As<sub>4</sub>HgIn<sub>4</sub>Se (R3m, #160)
functional: r2SCAN+rVV10
vibrational entropy S<sub>vib</sub> at T = 50 K: 83 J/(mol K)
vibrational entropy S<sub>vib</sub> at T = 100 K: 179 J/(mol K)
vibrational entropy S<sub>vib</sub> at T = 200 K: 320 J/(mol K)
vibrational entropy S<sub>vib</sub> at T = 298 K: 413 J/(mol K)
vibrational entropy S<sub>vib</sub> at T = 600 K: 583 J/(mol K)
vibrational entropy S<sub>vib</sub> at T = 1000 K: 710 J/(mol K)

CHf<sub>2</sub>N<sub>4</sub> (P-3m1, #164)
functional: r²SCAN
vibrational entropy S<sub>vib</sub> at T = 50 K: 9.8 J/(mol K)
vibrational entropy S<sub>vib</sub> at T = 100 K: 35.7 J/(mol K)
vibrational entropy S<sub>vib</sub> at T = 200 K: 88.2 J/(mol K)
vibrational entropy S<sub>vib</sub> at T = 298 K: 130.9 J/(mol K)
vibrational entropy S<sub>vib</sub> at T = 600 K: 226.1 J/(mol K)
vibrational entropy S<sub>vib</sub> at T = 1000 K: 305.9 J/(mol K)

MgZn4S5 (P3m1)
functional: r²SCAN
vibrational entropy S<sub>vib</sub> at T = 50 K: 29 J/(mol K)
vibrational entropy S<sub>vib</sub> at T = 100 K: 89 J/(mol K)
vibrational entropy S<sub>vib</sub> at T = 200 K: 202 J/(mol K)
vibrational entropy S<sub>vib</sub> at T = 298 K: 287 J/(mol K)
vibrational entropy S<sub>vib</sub> at T = 600 K: 451 J/(mol K)
vibrational entropy S<sub>vib</sub> at T = 1000 K: 577 J/(mol K)

åkermanite-type Ba<sub>2</sub>CoGe<sub>2</sub>O<sub>7</sub>
functional: r2SCAN+U
vibrational entropy S<sub>vib</sub> at T = 50 K: 30 J/(mol K)
vibrational entropy S<sub>vib</sub> at T = 100 K: 91 J/(mol K)
vibrational entropy S<sub>vib</sub> at T = 200 K: 202 J/(mol K)
vibrational entropy S<sub>vib</sub> at T = 298 K: 288 J/(mol K)
vibrational entropy S<sub>vib</sub> at T = 600 K: 469 J/(mol K)
vibrational entropy S<sub>vib</sub> at T = 1000 K: 614 J/(mol K)

beta-Na<sub>2</sub>S<sub>2</sub> (P6<sub>3</sub>/mmc, #194)
functional: r²SCAN
vibrational entropy S<sub>vib</sub> at T = 50 K: 11.6 J/(mol K)
vibrational entropy S<sub>vib</sub> at T = 100 K: 42.4 J/(mol K)
vibrational entropy S<sub>vib</sub> at T = 200 K: 94.8 J/(mol K)
vibrational entropy S<sub>vib</sub> at T = 298 K: 130.4 J/(mol K)
vibrational entropy S<sub>vib</sub> at T = 600 K: 197.6 J/(mol K)
vibrational entropy S<sub>vib</sub> at T = 1000 K: 248.0 J/(mol K)
experiment: Na2S2 (P-62m): standard entropy 25 cal/(mol K) (298 K)

Al<sub>4</sub>Bi<sub>2</sub>O<sub>9</sub> (Pbam, #55)
functional: r²SCAN
vibrational entropy S<sub>vib</sub> at T = 50 K: 18 J/(mol K)
vibrational entropy S<sub>vib</sub> at T = 100 K: 60 J/(mol K)
vibrational entropy S<sub>vib</sub> at T = 200 K: 156 J/(mol K)
vibrational entropy S<sub>vib</sub> at T = 298 K: 248 J/(mol K)
vibrational entropy S<sub>vib</sub> at T = 600 K: 462 J/(mol K)
vibrational entropy S<sub>vib</sub> at T = 1000 K: 640 J/(mol K)

GdInO<sub>3</sub> (P6<sub>3</sub>cm, #185)
functional: r²SCAN
vibrational entropy S<sub>vib</sub> at T = 50 K: 8.0 J/(mol K)
vibrational entropy S<sub>vib</sub> at T = 100 K: 30.0 J/(mol K)
vibrational entropy S<sub>vib</sub> at T = 200 K: 74.5 J/(mol K)
vibrational entropy S<sub>vib</sub> at T = 298 K: 111.5 J/(mol K)
vibrational entropy S<sub>vib</sub> at T = 600 K: 189.5 J/(mol K)
vibrational entropy S<sub>vib</sub> at T = 1000 K: 251.0 J/(mol K)

MnSO4·H2O (C2/c)
functional: r2SCAN+U
vibrational entropy S<sub>vib</sub> at T = 50 K: 13.5 J/(mol K)
vibrational entropy S<sub>vib</sub> at T = 100 K: 42.3 J/(mol K)
vibrational entropy S<sub>vib</sub> at T = 200 K: 98.1 J/(mol K)
vibrational entropy S<sub>vib</sub> at T = 298 K: 144.0 J/(mol K)
vibrational entropy S<sub>vib</sub> at T = 600 K: 252.0 J/(mol K)
vibrational entropy S<sub>vib</sub> at T = 1000 K: 346.5 J/(mol K)
experiment: standard entropy 156 J/(mol K) for MnSO4(H2O)1 (monoclinic, 298 K)

Al<sub>2</sub>S<sub>3</sub> (I4<sub>1</sub>/amd, #141)
functional: r²SCAN
vibrational entropy S<sub>vib</sub> at T = 50 K: 4.5 J/(mol K)
vibrational entropy S<sub>vib</sub> at T = 100 K: 23.0 J/(mol K)
vibrational entropy S<sub>vib</sub> at T = 200 K: 69.5 J/(mol K)
vibrational entropy S<sub>vib</sub> at T = 298 K: 109.0 J/(mol K)
vibrational entropy S<sub>vib</sub> at T = 600 K: 188.5 J/(mol K)
vibrational entropy S<sub>vib</sub> at T = 1000 K: 251.0 J/(mol K)
experiment: Al2S3 (P61): standard entropy 116.9 J/(mol K) (298.15 K, evaluated compilation)

C<sub>4</sub>Co<sub>3</sub>O<sub>12</sub>Sr (R3, #146)
functional: r2SCAN+U
vibrational entropy S<sub>vib</sub> at T = 50 K: 26 J/(mol K)
vibrational entropy S<sub>vib</sub> at T = 100 K: 94 J/(mol K)
vibrational entropy S<sub>vib</sub> at T = 200 K: 234 J/(mol K)
vibrational entropy S<sub>vib</sub> at T = 298 K: 348 J/(mol K)
vibrational entropy S<sub>vib</sub> at T = 600 K: 604 J/(mol K)
vibrational entropy S<sub>vib</sub> at T = 1000 K: 828 J/(mol K)

AsFeP (Pmn2<sub>1</sub>, #31)
functional: r²SCAN
vibrational entropy S<sub>vib</sub> at T = 50 K: 1.8 J/(mol K)
vibrational entropy S<sub>vib</sub> at T = 100 K: 11.4 J/(mol K)
vibrational entropy S<sub>vib</sub> at T = 200 K: 39.3 J/(mol K)
vibrational entropy S<sub>vib</sub> at T = 298 K: 62.7 J/(mol K)
vibrational entropy S<sub>vib</sub> at T = 600 K: 110.7 J/(mol K)
vibrational entropy S<sub>vib</sub> at T = 1000 K: 147.9 J/(mol K)

CuMg14AlO16 (P4/mmm)
functional: r²SCAN
vibrational entropy S<sub>vib</sub> at T = 50 K: 10 J/(mol K)
vibrational entropy S<sub>vib</sub> at T = 100 K: 64 J/(mol K)
vibrational entropy S<sub>vib</sub> at T = 200 K: 266 J/(mol K)
vibrational entropy S<sub>vib</sub> at T = 298 K: 474 J/(mol K)
vibrational entropy S<sub>vib</sub> at T = 600 K: 947 J/(mol K)
vibrational entropy S<sub>vib</sub> at T = 1000 K: 1334 J/(mol K)

BaZn (Pm-3m, #221)
functional: r²SCAN
vibrational entropy S<sub>vib</sub> at T = 50 K: 25.8 J/(mol K)
vibrational entropy S<sub>vib</sub> at T = 100 K: 54.6 J/(mol K)
vibrational entropy S<sub>vib</sub> at T = 200 K: 87.6 J/(mol K)
vibrational entropy S<sub>vib</sub> at T = 298 K: 107.2 J/(mol K)
vibrational entropy S<sub>vib</sub> at T = 600 K: 142.0 J/(mol K)
vibrational entropy S<sub>vib</sub> at T = 1000 K: 167.4 J/(mol K)

L12 Pt<sub>3</sub>Ti
functional: r²SCAN
vibrational entropy S<sub>vib</sub> at T = 50 K: 16.4 J/(mol K)
vibrational entropy S<sub>vib</sub> at T = 100 K: 54.0 J/(mol K)
vibrational entropy S<sub>vib</sub> at T = 200 K: 111.2 J/(mol K)
vibrational entropy S<sub>vib</sub> at T = 298 K: 148.8 J/(mol K)
vibrational entropy S<sub>vib</sub> at T = 600 K: 216.8 J/(mol K)
vibrational entropy S<sub>vib</sub> at T = 1000 K: 267.6 J/(mol K)

BPrPt<sub>3</sub> (P4mm, #99)
functional: r²SCAN
vibrational entropy S<sub>vib</sub> at T = 50 K: 24.0 J/(mol K)
vibrational entropy S<sub>vib</sub> at T = 100 K: 70.0 J/(mol K)
vibrational entropy S<sub>vib</sub> at T = 200 K: 135.5 J/(mol K)
vibrational entropy S<sub>vib</sub> at T = 298 K: 179.5 J/(mol K)
vibrational entropy S<sub>vib</sub> at T = 600 K: 262.5 J/(mol K)
vibrational entropy S<sub>vib</sub> at T = 1000 K: 325.0 J/(mol K)

ordered In<sub>0.5</sub>Al<sub>0.5</sub>P (I-42d, #122)
functional: r²SCAN
vibrational entropy S<sub>vib</sub> at T = 50 K: 5.0 J/(mol K)
vibrational entropy S<sub>vib</sub> at T = 100 K: 15.4 J/(mol K)
vibrational entropy S<sub>vib</sub> at T = 200 K: 35.8 J/(mol K)
vibrational entropy S<sub>vib</sub> at T = 298 K: 51.8 J/(mol K)
vibrational entropy S<sub>vib</sub> at T = 600 K: 83.8 J/(mol K)
vibrational entropy S<sub>vib</sub> at T = 1000 K: 108.8 J/(mol K)

Ag<sub>2</sub>LiO<sub>4</sub>V (I-4, #82)
functional: r²SCAN
vibrational entropy S<sub>vib</sub> at T = 50 K: 40.8 J/(mol K)
vibrational entropy S<sub>vib</sub> at T = 100 K: 85.6 J/(mol K)
vibrational entropy S<sub>vib</sub> at T = 200 K: 160.0 J/(mol K)
vibrational entropy S<sub>vib</sub> at T = 298 K: 216.8 J/(mol K)
vibrational entropy S<sub>vib</sub> at T = 600 K: 338.4 J/(mol K)
vibrational entropy S<sub>vib</sub> at T = 1000 K: 435.2 J/(mol K)

BaSrCa2Sb2O (I4mm)
functional: r2SCAN+rVV10
vibrational entropy S<sub>vib</sub> at T = 50 K: 32.9 J/(mol K)
vibrational entropy S<sub>vib</sub> at T = 100 K: 97.3 J/(mol K)
vibrational entropy S<sub>vib</sub> at T = 200 K: 194.6 J/(mol K)
vibrational entropy S<sub>vib</sub> at T = 298 K: 259.0 J/(mol K)
vibrational entropy S<sub>vib</sub> at T = 600 K: 378.0 J/(mol K)
vibrational entropy S<sub>vib</sub> at T = 1000 K: 466.2 J/(mol K)

Nowotny–Juza LiNZn
functional: r²SCAN
vibrational entropy S<sub>vib</sub> at T = 50 K: 2.7 J/(mol K)
vibrational entropy S<sub>vib</sub> at T = 100 K: 12.0 J/(mol K)
vibrational entropy S<sub>vib</sub> at T = 200 K: 33.3 J/(mol K)
vibrational entropy S<sub>vib</sub> at T = 298 K: 53.7 J/(mol K)
vibrational entropy S<sub>vib</sub> at T = 600 K: 98.4 J/(mol K)
vibrational entropy S<sub>vib</sub> at T = 1000 K: 135.0 J/(mol K)

Pb2Cu(BO3)2 (P21/c)
functional: r²SCAN
vibrational entropy S<sub>vib</sub> at T = 50 K: 33 J/(mol K)
vibrational entropy S<sub>vib</sub> at T = 100 K: 85 J/(mol K)
vibrational entropy S<sub>vib</sub> at T = 200 K: 175 J/(mol K)
vibrational entropy S<sub>vib</sub> at T = 298 K: 244 J/(mol K)
vibrational entropy S<sub>vib</sub> at T = 600 K: 396 J/(mol K)
vibrational entropy S<sub>vib</sub> at T = 1000 K: 525 J/(mol K)

AsO2 (Pnma)
functional: r2SCAN+rVV10
vibrational entropy S<sub>vib</sub> at T = 50 K: 5.7 J/(mol K)
vibrational entropy S<sub>vib</sub> at T = 100 K: 17.7 J/(mol K)
vibrational entropy S<sub>vib</sub> at T = 200 K: 41.4 J/(mol K)
vibrational entropy S<sub>vib</sub> at T = 298 K: 60.6 J/(mol K)
vibrational entropy S<sub>vib</sub> at T = 600 K: 103.8 J/(mol K)
vibrational entropy S<sub>vib</sub> at T = 1000 K: 139.5 J/(mol K)

Y<sub>3</sub>Zn<sub>11</sub> (Immm, #71)
functional: r²SCAN
vibrational entropy S<sub>vib</sub> at T = 50 K: 60 J/(mol K)
vibrational entropy S<sub>vib</sub> at T = 100 K: 193 J/(mol K)
vibrational entropy S<sub>vib</sub> at T = 200 K: 396 J/(mol K)
vibrational entropy S<sub>vib</sub> at T = 298 K: 528 J/(mol K)
vibrational entropy S<sub>vib</sub> at T = 600 K: 766 J/(mol K)
vibrational entropy S<sub>vib</sub> at T = 1000 K: 944 J/(mol K)

Cu<sub>2</sub>O<sub>8</sub>Sr<sub>5</sub> (I4/mmm, #139)
functional: r²SCAN
vibrational entropy S<sub>vib</sub> at T = 50 K: 27 J/(mol K)
vibrational entropy S<sub>vib</sub> at T = 100 K: 98 J/(mol K)
vibrational entropy S<sub>vib</sub> at T = 200 K: 240 J/(mol K)
vibrational entropy S<sub>vib</sub> at T = 298 K: 354 J/(mol K)
vibrational entropy S<sub>vib</sub> at T = 600 K: 591 J/(mol K)
vibrational entropy S<sub>vib</sub> at T = 1000 K: 776 J/(mol K)

InNbO<sub>3</sub> (R-3, #148)
functional: r2SCAN+rVV10
vibrational entropy S<sub>vib</sub> at T = 50 K: 20.0 J/(mol K)
vibrational entropy S<sub>vib</sub> at T = 100 K: 47.5 J/(mol K)
vibrational entropy S<sub>vib</sub> at T = 200 K: 93.5 J/(mol K)
vibrational entropy S<sub>vib</sub> at T = 298 K: 130.0 J/(mol K)
vibrational entropy S<sub>vib</sub> at T = 600 K: 206.0 J/(mol K)
vibrational entropy S<sub>vib</sub> at T = 1000 K: 267.5 J/(mol K)

LaPS (Pnma, #62)
functional: r²SCAN
vibrational entropy S<sub>vib</sub> at T = 50 K: 7.2 J/(mol K)
vibrational entropy S<sub>vib</sub> at T = 100 K: 27.0 J/(mol K)
vibrational entropy S<sub>vib</sub> at T = 200 K: 64.5 J/(mol K)
vibrational entropy S<sub>vib</sub> at T = 298 K: 90.9 J/(mol K)
vibrational entropy S<sub>vib</sub> at T = 600 K: 141.3 J/(mol K)
vibrational entropy S<sub>vib</sub> at T = 1000 K: 179.1 J/(mol K)

AlCrNiO<sub>4</sub> (P4<sub>1</sub>, #76)
functional: r2SCAN+U
vibrational entropy S<sub>vib</sub> at T = 50 K: 2.8 J/(mol K)
vibrational entropy S<sub>vib</sub> at T = 100 K: 15.4 J/(mol K)
vibrational entropy S<sub>vib</sub> at T = 200 K: 56.0 J/(mol K)
vibrational entropy S<sub>vib</sub> at T = 298 K: 98.0 J/(mol K)
vibrational entropy S<sub>vib</sub> at T = 600 K: 198.1 J/(mol K)
vibrational entropy S<sub>vib</sub> at T = 1000 K: 282.1 J/(mol K)

BaIrO<sub>6</sub>Rh (P312, #149)
functional: r²SCAN
vibrational entropy S<sub>vib</sub> at T = 50 K: 26.1 J/(mol K)
vibrational entropy S<sub>vib</sub> at T = 100 K: 64.8 J/(mol K)
vibrational entropy S<sub>vib</sub> at T = 200 K: 136.8 J/(mol K)
vibrational entropy S<sub>vib</sub> at T = 298 K: 198.9 J/(mol K)
vibrational entropy S<sub>vib</sub> at T = 600 K: 333.0 J/(mol K)
vibrational entropy S<sub>vib</sub> at T = 1000 K: 442.8 J/(mol K)

CsPr(SO4)2 (Pnna)
functional: r²SCAN
vibrational entropy S<sub>vib</sub> at T = 50 K: 35 J/(mol K)
vibrational entropy S<sub>vib</sub> at T = 100 K: 91 J/(mol K)
vibrational entropy S<sub>vib</sub> at T = 200 K: 185 J/(mol K)
vibrational entropy S<sub>vib</sub> at T = 298 K: 257 J/(mol K)
vibrational entropy S<sub>vib</sub> at T = 600 K: 419 J/(mol K)
vibrational entropy S<sub>vib</sub> at T = 1000 K: 558 J/(mol K)

CuS<sub>2</sub> (Pnnm, #58)
functional: r²SCAN
vibrational entropy S<sub>vib</sub> at T = 50 K: 7.8 J/(mol K)
vibrational entropy S<sub>vib</sub> at T = 100 K: 28.5 J/(mol K)
vibrational entropy S<sub>vib</sub> at T = 200 K: 64.8 J/(mol K)
vibrational entropy S<sub>vib</sub> at T = 298 K: 90.9 J/(mol K)
vibrational entropy S<sub>vib</sub> at T = 600 K: 140.1 J/(mol K)
vibrational entropy S<sub>vib</sub> at T = 1000 K: 177.9 J/(mol K)

Ho2Cu(SO4)2(TeO3)2 (P-1)
functional: r²SCAN
vibrational entropy S<sub>vib</sub> at T = 50 K: 36 J/(mol K)
vibrational entropy S<sub>vib</sub> at T = 100 K: 122 J/(mol K)
vibrational entropy S<sub>vib</sub> at T = 200 K: 286 J/(mol K)
vibrational entropy S<sub>vib</sub> at T = 298 K: 420 J/(mol K)
vibrational entropy S<sub>vib</sub> at T = 600 K: 714 J/(mol K)
vibrational entropy S<sub>vib</sub> at T = 1000 K: 962 J/(mol K)

ZrCoGa (P-62m)
functional: r²SCAN
vibrational entropy S<sub>vib</sub> at T = 50 K: 6.0 J/(mol K)
vibrational entropy S<sub>vib</sub> at T = 100 K: 27.3 J/(mol K)
vibrational entropy S<sub>vib</sub> at T = 200 K: 66.9 J/(mol K)
vibrational entropy S<sub>vib</sub> at T = 298 K: 93.9 J/(mol K)
vibrational entropy S<sub>vib</sub> at T = 600 K: 144.6 J/(mol K)
vibrational entropy S<sub>vib</sub> at T = 1000 K: 182.4 J/(mol K)

InGaCrF6 (C2)
functional: r2SCAN+U
vibrational entropy S<sub>vib</sub> at T = 50 K: 42.3 J/(mol K)
vibrational entropy S<sub>vib</sub> at T = 100 K: 99.0 J/(mol K)
vibrational entropy S<sub>vib</sub> at T = 200 K: 194.4 J/(mol K)
vibrational entropy S<sub>vib</sub> at T = 298 K: 266.4 J/(mol K)
vibrational entropy S<sub>vib</sub> at T = 600 K: 411.3 J/(mol K)
vibrational entropy S<sub>vib</sub> at T = 1000 K: 522.9 J/(mol K)